Computed values

We ran r2SCAN meta-GGA on Mg1 Pt2 Sr1 Zn1 (space group I-4m2) and found that its Pt 5d PDOS per atom integrated over occupied states is 9.5, its platinum 5d band centre (filled states only, Fermi level at zero) is -3.11 eV, its Zn 3d PDOS per atom integrated over occupied states is 10 and its zinc 3d band centre (filled states only, Fermi level at zero) is -7.20 eV. We ran r2SCAN meta-GGA on Cu1 Pd1 Sn1 Ti1 (space group F-43m) and found that its imaginary dielectric function ε_2 (interband only) at 3 eV is 22 and its imaginary dielectric function ε_2 (interband only) at 5 eV is 11. When Al1 Cu1 Ru1 (space group P4/nmm) (in the FeCuAl lattice) is calculated with DFT (PBEsol), the wavenumber of the lowest-lying optical phonon at the Brillouin zone centre (negative if imaginary) is 141.1 1/cm. We ran r2SCAN meta-GGA on Mn2 Sc3 Si3 (space group Cmcm) and found that its Sc 3d PDOS per atom integrated over occupied states is 1.9, its scandium 3d band centre (filled states only, Fermi level at zero) is -1.84 eV, its Mn 3d PDOS per atom integrated over occupied states is 5.7, its manganese 3d band centre (filled states only, Fermi level at zero) is -2.71 eV, its Si 3p PDOS per atom integrated over occupied states is 3.4 and its silicon 3p band centre (filled states only, Fermi level at zero) is -2.98 eV. We ran mBEEF on Cd4SSeTe2 (space group Amm2) and found that its m_e* is 0.11 m0. When Bi7 In8 P1 (space group F-43m) is calculated with DFT (PBEsol), the bulk modulus is 38 GPa. When a hcp Cd(10-11) slab (top layer Cd, then Cd) is calculated with r2SCAN meta-GGA, the work function φ is 4.2 eV. Experimentally, Cd (P63/mmc) has a work function of 4.22 eV (relatively uncertain, contact potential difference). We ran BLYP on H1 Li1 O1 (space group R3m) and found that its V/N is 8 Å³ per atom. Experiment gives H1 Li1 O1 (P4/nmm) a volume of 9.08 Å³/atom (diffraction). When S10 Sn2 Ti2 V1 (space group C2/m) is calculated with HSE06+D3(BJ), the magnetic moment is 0.1 μB/atom. We ran r2SCAN+rVV10 on Cu1 Ga1 Hg2 Se4 (space group I-4) and found that its bandgap calculated with spin–orbit coupling (SOC) is 0.00 eV. We ran r2SCAN+U on Na4PuO4(OH)3·2H2O (space group P-1) and found that its minimum O–H interatomic distance is 0.97 Å, its minimum Pu–O interatomic distance is 1.87 Å and its minimum Na–O interatomic distance is 2.31 Å. We ran r2SCAN meta-GGA on Mg1 N1 Zr3 (space group Pm-3m) and found that its Raman scattering efficiency of the most intense mode is 0 ×10⁻⁹ per cm per sr and its total Raman scattering efficiency is 0 ×10⁻⁹ per cm per sr.